DFT results

Pd6Zn2Bi (C2/m) / r2SCAN meta-GGA / heat of formation: -0.32 eV atom⁻¹
Al2V2O7 (C2/c, no. 15) / r²SCAN+U / heat of formation: -2.81 eV atom⁻¹
SrCaAu (Pnma, no. 62) / r2SCAN meta-GGA / heat of formation: -0.61 eV atom⁻¹
inverse Heusler Fe2CoGe / DFT-LDA / heat of formation: -0.20 eV atom⁻¹
Mo2Co6P3 (Pmmn, no. 59) / r2SCAN meta-GGA / heat of formation: -0.33 eV atom⁻¹
YMg3Pd (P21/m, no. 11) / r2SCAN meta-GGA / heat of formation: -0.40 eV atom⁻¹
CsSrP (R-3m) / DFT (PBEsol) / heat of formation: -0.45 eV atom⁻¹
TiRh4Zn2Ge (P4/mmm, no. 123) / PET-OMat-S (machine-learned potential) / heat of formation: -0.65 eV atom⁻¹
Cs2NpAt6 (Fm-3m) / r²SCAN+rVV10 / heat of formation: -1.26 eV atom⁻¹
KTlFe2I8 (C2/m, no. 12) / r²SCAN+U+rVV10 / heat of formation: -0.53 eV atom⁻¹
VNi5 (Cmmm, no. 65) / r2SCAN meta-GGA / heat of formation: -0.13 eV atom⁻¹
Cu2IrHg (P4/mmm, no. 123) / AM05 (remark: doubtful: it includes the strain energy of another functional's geometry) / heat of formation: 0.22 eV atom⁻¹
Sc6Ni18Si11 (Immm, no. 71) / r2SCAN meta-GGA / heat of formation: -0.77 eV atom⁻¹
Pb2SnTeSe2 (Cm) / HSE06 hybrid DFT / heat of formation: -0.48 eV atom⁻¹
Sr2Au3Ga4Sn (P-4m2) / r2SCAN meta-GGA / heat of formation: -0.59 eV atom⁻¹
LaPtSi2 (Cmcm, no. 63) / r2SCAN meta-GGA / heat of formation: -1.10 eV atom⁻¹
GePbC (P-3m1) / optB88-vdW (remark: doubtful: it includes the strain energy of another functional's geometry) / heat of formation: 0.83 eV atom⁻¹
IrRhNi2 (I-4m2, no. 119) / HSE06 hybrid DFT (remark: doubtful: it includes the strain energy of another functional's geometry) / heat of formation: 0.10 eV atom⁻¹
Pb8S5Se3 (C2/m), C2/m order with 46% unlike pairs / SOGGA11 (remark: doubtful: it includes the strain energy of another functional's geometry) / heat of formation: -0.46 eV atom⁻¹
LiLaScCd (F-43m, no. 216) / r2SCAN meta-GGA / heat of formation: -0.10 eV atom⁻¹
Ba9In4 (I4/m, no. 87) / r²SCAN+rVV10 / heat of formation: -0.41 eV atom⁻¹
KIn3Br4 (P2/c, no. 13) / r²SCAN+rVV10 / heat of formation: -1.01 eV atom⁻¹
WV4 (I4/m) / WC (remark: doubtful: it includes the strain energy of another functional's geometry) / heat of formation: -0.03 eV atom⁻¹
KFeRhSe3 (P-1) / r2SCAN meta-GGA / heat of formation: -0.75 eV atom⁻¹
elpasolite K2LiInF6 / r2SCAN meta-GGA / heat of formation: -3.03 eV atom⁻¹
ZrFe4Al (F-43m, no. 216) / r2SCAN meta-GGA / heat of formation: -0.19 eV atom⁻¹
MgTi2O5 (Cmc21, no. 36) / r2SCAN meta-GGA / heat of formation: -3.25 eV atom⁻¹; vs expt.: MgTi2O5 (Cmcm): formation enthalpy = -2508 kJ/mol (powder, 298 K, quoted from thermochemical tables)
HfZr3O8 (C222) / SCAN+rVV10 (remark: doubtful: it includes the strain energy of another functional's geometry) / heat of formation: -3.84 eV atom⁻¹
Fr2CuI4 (P21/m, no. 11) / r²SCAN+rVV10 / heat of formation: -1.07 eV atom⁻¹
MgHf2Zn2 (P4/mbm) / r2SCAN meta-GGA / heat of formation: -0.14 eV atom⁻¹
Cr2Rh2C (R-3m, no. 166) / r2SCAN meta-GGA / heat of formation: -0.03 eV atom⁻¹
BaPt3Ga2 (P6/mmm) / r2SCAN meta-GGA / heat of formation: -0.90 eV atom⁻¹